First-principles data

r2SCAN predicts that La2ZrS5 (space group Pnma) has a pressure coefficient of the band gap dE_g/dP of -5.3 meV/GPa, a calculated band gap volume deformation potential of 0.40 eV, a calculated change in the smallest direct energy gap per unit volumetric strain of 0.40 eV and a bulk modulus B of 75.4 GPa. PET-OMAD-S (machine-learned potential) gives GaBN2 (space group P-4m2) (remark: doubtful: the cell and its end members may not have kept one structure) an energy relative to the composition-weighted average of BN and GaN in their F-43m forms of 331.5 meV atom⁻¹. r2SCAN gives ordered Cs0.25Li0.75Ge (space group P-43m) a calculated density of 2.80 g/cm^3, a decomposition energy (negative if stable) of 76 meV atom⁻¹ and a crystal binding energy relative to isolated atoms of 2.86 eV atom⁻¹. r2SCAN predicts that HfRhPtCu (space group Pmmm) has a per-atom electron population of the occupied Cu(3d) states of 9.7 and an occupied Cu 3d band centre relative to EF of -3.52 eV. r2SCAN predicts that Ag3SF (space group R3) has a spontaneous electric polarisation (Ps) of 7.0 μC cm⁻², an upper bound on the polarization switching barrier of 11.7 meV atom⁻¹, an upper limit on the depth of the polar energy well of 11.7 meV atom⁻¹, an upper bound on the ideal switching field of 21.3 MV/cm and an energy difference ΔE (non-polar reference minus polar structure) of 11.7 meV atom⁻¹. HSE06 gives HfCuNi (space group I4mm) (in the unit cell of HfPdNi) a calculated band gap Eg of 0.00 eV. r2SCAN gives Ba2Hg(BO3)2 (space group C2/m) a formation energy relative to the convex hull of 18 meV atom⁻¹, a crystal binding energy relative to isolated atoms of 5.58 eV atom⁻¹, a calculated density of 6.27 g/cm^3 and a spin-orbit-corrected formation energy per atom of -2.489 eV atom⁻¹. r2SCAN and r2SCAN+rVV10 predicts that TlAlSe2 (space group I4/mcm) has a static relative permittivity of 28.4. r2SCAN with spin–orbit coupling gives YMgCrS4 (space group Imma) a magnetocrystalline anisotropy constant of 0.016 MJ/m³ and a magnetocrystalline anisotropy energy of 0.015 meV per magnetic atom. r2SCAN+rVV10 with HSE06 band edges gives the trigonal Pr2O3(0001)/cubic ZnSe(111)A interface (remark: 4f levels left out) a valence band lineup (Pr2O3 measured from ZnSe) of -1.67 eV and a conduction band lineup (Pr2O3 measured from ZnSe) of 1.18 eV. r2SCAN gives ε-NbN (space group P63/mmc) a cell volume per atom of 10.9 A^3/atom. Measurements on NbN (Fm-3m) find a volume of 10.57 Å³/atom (diffraction). r2SCAN gives Cu2MnSn (space group Fm-3m) a DOS at the Fermi level (SOC included) of 0.26 per eV per atom. r2SCAN+rVV10 predicts that Ga4SbP3 (space group I-42m) has a ΔHf of -0.40 eV atom⁻¹. r2SCAN gives Cu24Al7Bi (space group Imm2) a bulk elastic modulus of 142 GPa. r2SCAN gives Sc3RhB7 (space group Cmcm) a ΔHf of -0.79 eV atom⁻¹. PBEsol+DMFT gives Ni2Si3 (space group P63/mmc) a largest screened d-shell local moment in the paramagnetic phase of 0.018 Bohr magnetons, a largest unscreened (instantaneous) d-shell local moment of 0.969 Bohr magnetons and a quasiparticle mass renormalization of 1.074. r2SCANh+SOC predicts that BaIn2Te4 (space group Cccm) has a calculated minimum direct band gap of 1.865 eV. r2SCAN gives CsV2OS2 (space group P4/mmm) a bulk elastic modulus of 60 GPa. r2SCAN predicts that K4Ac3PuO8 (space group R-3m) has a Pu atomic magnetic moment μ(Pu) of 4.45 Bohr magnetons. PBEsol predicts that GaAl3P3Sb (space group Cm) (at 4 GPa) has a lowest zone-center optical phonon frequency (negative if imaginary) of 44.02 cm⁻¹. PET-MAD-S 1.6 (machine-learned potential) predicts that Cd5Hg2Se7 (space group R3m) has a bulk elastic modulus of 48 GPa. r2SCAN+rVV10 predicts that RhNi2Ag3 (space group P4/mmm) has an electronic DOS in a window of about ±0.2 eV centered on the Fermi energy of 1.058 states/eV per atom, an electron spin polarization in an energy window around EF of -66.90 % and a highest spin moment of any atom of 0.846 Bohr magnetons. r2SCAN+rVV10 gives P6/mmm BaAg5(0001) on P63mc CdS(11-20) a shortest nearest-neighbor distance across the interface of 2.64 Å and an interfacial dipole shift of -2.27 eV. r2SCAN predicts that NaBaP3O6N3H3 (space group C2/m) has a DOS effective mass md* of the conduction band of 0.51 m0, an effective density of states for electrons at room temperature of 9.1e+18 cm⁻³, a spacing of the two lowest CBs of 0.90 eV, a hole effective mass of 3.2 m0, a hole density-of-states effective mass of 4.8 m0 and an effective valence band density of states (300 K) of 2.7e+20 cm⁻³.